First-principles data

At the r²SCAN level, SrMg3Au (space group P21/m) shows an unscreened Drude plasma energy of 4.37 eV, a minimum principal-axis bare plasma energy ħω_p,min of 3.87 eV, a lowest plasmon energy ħω_pl of 9.27 eV, a localised surface plasmon Q factor (−ε1/ε2) for 633 nm light of 1.1, a solar absorptance at zero transmittance of 25 % and a T_vis of a 10 nm film of 32 %.
According to r²SCAN, Ca2MgRu2 (space group Immm) has an unscreened Drude plasma energy of 4.81 eV, a minimum principal-axis bare plasma energy ħω_p,min of 2.38 eV, a lowest plasmon energy ħω_pl of 9.62 eV, a solar absorptance at zero transmittance of 46 %, a T_vis of a 10 nm film of 20 % and a spectral extent of optical hyperbolicity of 0.42 eV.
According to r²SCAN, BaMg5Sn2 (space group Immm) has an unscreened Drude plasma energy of 2.06 eV, a minimum principal-axis bare plasma energy ħω_p,min of 1.84 eV, a lowest plasmon energy ħω_pl of 11.22 eV, a solar absorptance at zero transmittance of 43 %, a T_vis of a 10 nm film of 16 % and a spectral extent of optical hyperbolicity of 0.00 eV.
According to r²SCAN, AgLa2Pd4Zn3 (space group P-4m2) has an unscreened Drude plasma energy of 4.24 eV, a minimum principal-axis bare plasma energy ħω_p,min of 4.15 eV, a lowest plasmon energy ħω_pl of 10.18 eV, a localised surface plasmon Q factor (−ε1/ε2) for 633 nm light of 0.65, a solar absorptance at zero transmittance of 37 % and a T_vis of a 10 nm film of 36 %.
According to r²SCAN, CP2Te3Y6 (space group C2/m) has an unscreened Drude plasma energy of 3.27 eV, a minimum principal-axis bare plasma energy ħω_p,min of 2.15 eV, a lowest plasmon energy ħω_pl of 1.21 eV, a width of the transparent region above the plasmon frequency of 0.00 eV, a solar absorptance at zero transmittance of 65 % and a T_vis of a 10 nm film of 45 %.
At the r²SCAN level, Au9Sn (space group C2/m) shows an unscreened Drude plasma energy of 6.85 eV, a minimum principal-axis bare plasma energy ħω_p,min of 6.36 eV, a localised surface plasmon Q factor (−ε1/ε2) for 633 nm light of 1.9, a solar absorptance at zero transmittance of 23 %, a T_vis of a 10 nm film of 40 % and a spectral extent of optical hyperbolicity of 0.00 eV.
According to r²SCAN, Al4IrSc5 (space group P4/mmm) has an unscreened Drude plasma energy of 3.39 eV, a minimum principal-axis bare plasma energy ħω_p,min of 2.36 eV, a lowest plasmon energy ħω_pl of 14.49 eV, a solar absorptance at zero transmittance of 45 %, a T_vis of a 10 nm film of 18 % and a spectral extent of optical hyperbolicity of 0.00 eV.
According to r²SCAN, Co2FeGe (space group P4/mmm) has an unscreened Drude plasma energy of 5.31 eV, a minimum principal-axis bare plasma energy ħω_p,min of 5.21 eV, a lowest plasmon energy ħω_pl of 19.15 eV, a solar absorptance at zero transmittance of 44 %, a T_vis of a 10 nm film of 17 % and a spectral extent of optical hyperbolicity of 0.00 eV.
According to r²SCAN, Sc4Pt5Al (space group P4/mmm) has an unscreened Drude plasma energy of 5.87 eV, a minimum principal-axis bare plasma energy ħω_p,min of 3.43 eV, a lowest plasmon energy ħω_pl of 12.09 eV, a localised surface plasmon Q factor (−ε1/ε2) for 633 nm light of 0.58, a solar absorptance at zero transmittance of 35 % and a T_vis of a 10 nm film of 44 %.
According to r²SCAN, BiIn3Pt4Sr2 (space group P-4m2) has an unscreened Drude plasma energy of 4.09 eV, a minimum principal-axis bare plasma energy ħω_p,min of 2.19 eV, a lowest plasmon energy ħω_pl of 10.85 eV, a localised surface plasmon Q factor (−ε1/ε2) for 633 nm light of 0.92, a solar absorptance at zero transmittance of 34 % and a T_vis of a 10 nm film of 39 %.
At the r²SCAN level, Co4HfPd (space group F-43m) shows an unscreened Drude plasma energy of 3.69 eV, a lowest plasmon energy ħω_pl of 9.35 eV, a localised surface plasmon Q factor (−ε1/ε2) for 633 nm light of 0.36, a solar absorptance at zero transmittance of 36 %, a T_vis of a 10 nm film of 23 % and a mean imaginary part of the interband dielectric function from 800 to 2500 nm of 55.
According to r²SCAN, Y2ZrGa9 (space group P4/mmm) has an unscreened Drude plasma energy of 5.70 eV, a minimum principal-axis bare plasma energy ħω_p,min of 5.54 eV, a lowest plasmon energy ħω_pl of 14.55 eV, a localised surface plasmon Q factor (−ε1/ε2) for 633 nm light of 0.28, a solar absorptance at zero transmittance of 30 % and a T_vis of a 10 nm film of 14 %.
At the r²SCAN level, AuGa4Sc5 (space group P4/mmm) shows an unscreened Drude plasma energy of 3.09 eV, a minimum principal-axis bare plasma energy ħω_p,min of 1.74 eV, a lowest plasmon energy ħω_pl of 13.85 eV, a localised surface plasmon Q factor (−ε1/ε2) for 633 nm light of 0.09, a solar absorptance at zero transmittance of 41 % and a T_vis of a 10 nm film of 22 %.
According to r²SCAN, AgAuInPd (space group F-43m) has an unscreened Drude plasma energy of 8.29 eV, a localised surface plasmon Q factor (−ε1/ε2) for 633 nm light of 4.9, a solar absorptance at zero transmittance of 22 %, a T_vis of a 10 nm film of 60 % and a mean imaginary part of the interband dielectric function from 800 to 2500 nm of 7.3.
According to r²SCAN, Pd2Si (space group P4/nmm) has an unscreened Drude plasma energy of 3.58 eV, a minimum principal-axis bare plasma energy ħω_p,min of 3.36 eV, a lowest plasmon energy ħω_pl of 17.72 eV, a localised surface plasmon Q factor (−ε1/ε2) for 633 nm light of 0.15, a solar absorptance at zero transmittance of 44 % and a T_vis of a 10 nm film of 25 %. As measured, Pd2Si (P-62m) has a plasma energy of 2.8 eV (Drude fit to optical constants).
According to r²SCAN, LaSi3 (space group Cmcm) has an unscreened Drude plasma energy of 4.92 eV, a minimum principal-axis bare plasma energy ħω_p,min of 1.82 eV, a lowest plasmon energy ħω_pl of 14.51 eV, a localised surface plasmon Q factor (−ε1/ε2) for 633 nm light of 0.23 and a solar absorptance at zero transmittance of 39 %.
According to r²SCAN, AuInSc2 (space group Fm-3m) has an unscreened Drude plasma energy of 4.03 eV, a lowest plasmon energy ħω_pl of 12.36 eV, a solar absorptance at zero transmittance of 51 %, a T_vis of a 10 nm film of 33 % and a mean imaginary part of the interband dielectric function from 800 to 2500 nm of 15.
According to r²SCAN, La2MgNi4Si3 (space group P-4m2) has an unscreened Drude plasma energy of 3.75 eV, a minimum principal-axis bare plasma energy ħω_p,min of 2.59 eV, a lowest plasmon energy ħω_pl of 14.66 eV, a localised surface plasmon Q factor (−ε1/ε2) for 633 nm light of 0.00, a solar absorptance at zero transmittance of 43 % and a T_vis of a 10 nm film of 30 %.
At the r²SCAN level, CoHfPdZn (space group F-43m) shows an unscreened Drude plasma energy of 3.93 eV, a lowest plasmon energy ħω_pl of 14.28 eV, a solar absorptance at zero transmittance of 45 %, a T_vis of a 10 nm film of 26 % and a mean imaginary part of the interband dielectric function from 800 to 2500 nm of 32.
According to r²SCAN, MgIn2Sn (space group P4/mmm) has an unscreened Drude plasma energy of 9.08 eV, a minimum principal-axis bare plasma energy ħω_p,min of 8.69 eV, a lowest plasmon energy ħω_pl of 11.77 eV, a localised surface plasmon Q factor (−ε1/ε2) for 633 nm light of 1.5, a solar absorptance at zero transmittance of 13 % and a T_vis of a 10 nm film of 13 %.
At the r²SCAN level, Au3La2Sn (space group Pmm2) shows an unscreened Drude plasma energy of 3.44 eV, a minimum principal-axis bare plasma energy ħω_p,min of 2.62 eV, a lowest plasmon energy ħω_pl of 11.27 eV, a localised surface plasmon Q factor (−ε1/ε2) for 633 nm light of 0.04, a solar absorptance at zero transmittance of 44 % and a T_vis of a 10 nm film of 33 %.
According to r²SCAN, Au4Ga2Mg2Sr3 (space group P-3m1) has an unscreened Drude plasma energy of 4.39 eV, a minimum principal-axis bare plasma energy ħω_p,min of 3.55 eV, a lowest plasmon energy ħω_pl of 3.89 eV, a width of the transparent region above the plasmon frequency of 0.00 eV, a localised surface plasmon Q factor (−ε1/ε2) for 633 nm light of 0.62 and a solar absorptance at zero transmittance of 32 %.
According to r²SCAN, TiFeNiZn (space group F-43m) has an unscreened Drude plasma energy of 2.02 eV, a lowest plasmon energy ħω_pl of 15.20 eV, a solar absorptance at zero transmittance of 42 %, a T_vis of a 10 nm film of 20 % and a mean imaginary part of the interband dielectric function from 800 to 2500 nm of 42.
According to r²SCAN, Au2Pd8Te (space group C2/m) has an unscreened Drude plasma energy of 4.03 eV, a minimum principal-axis bare plasma energy ħω_p,min of 3.70 eV, a localised surface plasmon Q factor (−ε1/ε2) for 633 nm light of 0.45, a solar absorptance at zero transmittance of 34 %, a T_vis of a 10 nm film of 24 % and a spectral extent of optical hyperbolicity of 0.00 eV.